Calculated properties

1. AgSO4·H2O [P-1]: HSE06 hybrid DFT max. abs. magnetic moment per Ag atom (within atomic spheres) 0.56 μB
2. hexagonal perovskite CsCuCl3 [P6122]: HSE06 hybrid DFT max. abs. magnetic moment per Cu atom (within atomic spheres) 0.66 μB, max. abs. magnetic moment per Cl atom (within atomic spheres) 0.12 μB [observed: ordered moment 0.58 μB (for Cu, at 4.2 K, by neutron diffraction, on a single crystal)]
3. trigonal Ba3MgSn2O9 [P-3m1]: HSE06 hybrid DFT max. abs. magnetic moment per O atom (within atomic spheres) 0.33 μB
4. monoclinic Tl2Cu(CO3)2 [P21/c]: HSE06 hybrid DFT max. abs. magnetic moment per Cu atom (within atomic spheres) 0.75 μB
5. Fe2Cr(PO4)3 [R-3c]: HSE06 hybrid DFT max. abs. magnetic moment per Fe atom (within atomic spheres) 4.01 μB, max. abs. magnetic moment per Cr atom (within atomic spheres) 2.54 μB
6. triclinic Ba2Fe(HP2O7)(P2O7) [P1]: HSE06 hybrid DFT max. abs. magnetic moment per Fe atom (within atomic spheres) 4.11 μB
7. K2SrOsO5 [Immm]: HSE06 hybrid DFT max. abs. magnetic moment per Os atom (within atomic spheres) 0.84 μB
8. tetragonal Rb2IrBr2F4 [I4/mmm]: HSE06 hybrid DFT max. abs. magnetic moment per Ir atom (within atomic spheres) 0.55 μB
9. trigonal KCrMo2O8 [P-3m1]: HSE06 hybrid DFT max. abs. magnetic moment per Cr atom (within atomic spheres) 2.40 μB
10. NaWCl6 [C2/c]: HSE06 hybrid DFT max. abs. magnetic moment per W atom (within atomic spheres) 0.59 μB
11. trigonal TlCr3O8 [P-3]: HSE06 hybrid DFT max. abs. magnetic moment per Cr atom (within atomic spheres) 2.37 μB
12. trigonal KScVCl6 [P-31c]: HSE06 hybrid DFT max. abs. magnetic moment per V atom (within atomic spheres) 2.50 μB
13. Sr2TiVO6 [C2/m]: HSE06 hybrid DFT max. abs. magnetic moment per V atom (within atomic spheres) 0.77 μB
14. triclinic CsCuMnBr6 [P1]: HSE06 hybrid DFT max. abs. magnetic moment per Mn atom (within atomic spheres) 3.93 μB, max. abs. magnetic moment per Cu atom (within atomic spheres) 0.54 μB, max. abs. magnetic moment per Br atom (within atomic spheres) 0.13 μB
15. rhombohedral MnOF [R-3m]: HSE06 hybrid DFT max. abs. magnetic moment per Mn atom (within atomic spheres) 3.35 μB
16. trigonal HgZnNiF6 [P-31c]: HSE06 hybrid DFT max. abs. magnetic moment per Ni atom (within atomic spheres) 1.76 μB